Simulation summary

- ZrPd2PtSi4 (Pm): PBEsol formation energy per atom -0.61 eV per atom
- AlTaV2 (P4/mmm): r²SCAN formation energy per atom -0.25 eV per atom
- AgCs2CuTe2 (P-6m2): r²SCAN formation energy per atom -0.72 eV per atom
- B2Co3U (P6/mmm): r²SCAN formation energy per atom -0.35 eV per atom
- Li4LuSc3C2O4 (R-3m): r²SCAN formation energy per atom -2.03 eV per atom
- BNbO4 (I4_1/amd): r²SCAN formation energy per atom -2.80 eV per atom
- AgSn2 (I4/mcm): PBEsol formation energy per atom -0.03 eV per atom
- Au3LaZn (Pnma): r²SCAN formation energy per atom -0.64 eV per atom
- Al2Ta (Pnma): PET-OMat-S (machine-learned potential) formation energy per atom -0.27 eV per atom
- Ni5Al (Cmmm): r²SCAN formation energy per atom -0.27 eV per atom
- AsNa3 (P6_3cm): r²SCAN formation energy per atom -0.55 eV per atom [experimental value: formation enthalpy -200 kJ/mol (powder, experimental enthalpy quoted from thermochemical tables)]
- Zr3Ti6C2N (C2/m): LDA (remark: doubtful: it includes the strain energy of another functional's geometry) formation energy per atom -0.71 eV per atom
- Ba2Mg3In4Ga (P-4m2): r²SCAN formation energy per atom -0.40 eV per atom
- C8H11FN6O7 (Cc): r2SCAN+rVV10 formation energy per atom -0.54 eV per atom
- CGe4Sn7 (P3m1): HSE06 (remark: doubtful: it includes the strain energy of another functional's geometry) formation energy per atom 0.43 eV per atom
- CoP2 (P2_1/c): r²SCAN formation energy per atom -0.52 eV per atom